DFT results

formula	symmetry	system	functional	average volume per atom [A^3/atom]	lab value
Pd2RhSb	F-43m	-	DFT (r2SCAN)	15.8	-
TlAlPAs	R3m	-	DFT (r2SCAN)	25.1	-
Nd3Ga3Ge2O10S3	P-62c	-	vdW-DF2	16.6	-
Pb4SnSe4Te	R3m, rhombohedral	-	GFN1-xTB (tight binding)	25.9	-
NiAs-type TiS	-	-0.8% isotropic strain within the (10-10) plane	r2SCAN+rVV10	14.6	unstrained TiS (P63/mmc): volume = 15.18 Å³/atom (diffraction)
Ni2PtZn	I-4m2, tetragonal	-	DFT (r2SCAN)	12.4	-
6H-Ba3Cr2WO9	P6_3/mmc, hexagonal	-	r2SCAN+U	13.2	-
YPdGa2	Cmcm	-	DFT (r2SCAN)	18.3	-
Sr2V0.875Ti0.125O4	I4/mmm, tetragonal	chemically disordered alloy	r2SCAN+U	13.4	-
HgF	I4/mmm, tetragonal	-	BEEF-vdW	22.2	volume = 18.25 Å³/atom (diffraction)
ordered CrS1.5Se0.5	P3m1, trigonal	-	PET-MAD-S 1.6+D3(BJ) (machine-learned potential)	16.9	-
ordered Ba0.25Sr0.75Se0.25Te0.75	Amm2, orthorhombic	+1% isotropic strain within the (010) plane	DFT (r2SCAN)	38.2	-
ordered K1.5Na0.5Se	Ibam, orthorhombic	-	r2SCAN+rVV10	32.0	-
MgHfRhGa	F-43m, cubic	-	SevenNet-l3i5 (machine-learned potential)	17.2	-
PbTcO3	R-3c, rhombohedral	-	DFT (r2SCAN)	12.6	-
NiCu3Ru5	Imm2	-	PET-OMat-S (machine-learned potential)	12.9	-
Ti6MnFe5	Immm	-	DFT (r2SCAN)	12.7	-
SiTeO5	P21/c	-	r2SCAN+rVV10	9.6	-
Ca2ScNpN4	P2/m, monoclinic	-	DFT (r2SCAN)	13.9	-
Sb5O7I	P-62c, hexagonal	-	r2SCAN+rVV10	19.3	Sb5O7I (P21/c): volume = 19.20 Å³/atom (diffraction)
beta-BaCu2S2	-	uniaxial strain ε = -1.5% along [110]	vdW-DF-cx	18.7	unstrained BaCu2S2 (Pnma): volume = 19.51 Å³/atom (diffraction)
Ag3SbCl2F6	C2/m, monoclinic	-	DFT (r2SCAN)	18.3	-
P2SeS2O2	C2/c, monoclinic	-	r2SCAN+D3(BJ)	20.1	-
MgMnSnF6	P312, trigonal	-	r2SCAN+U	14.3	-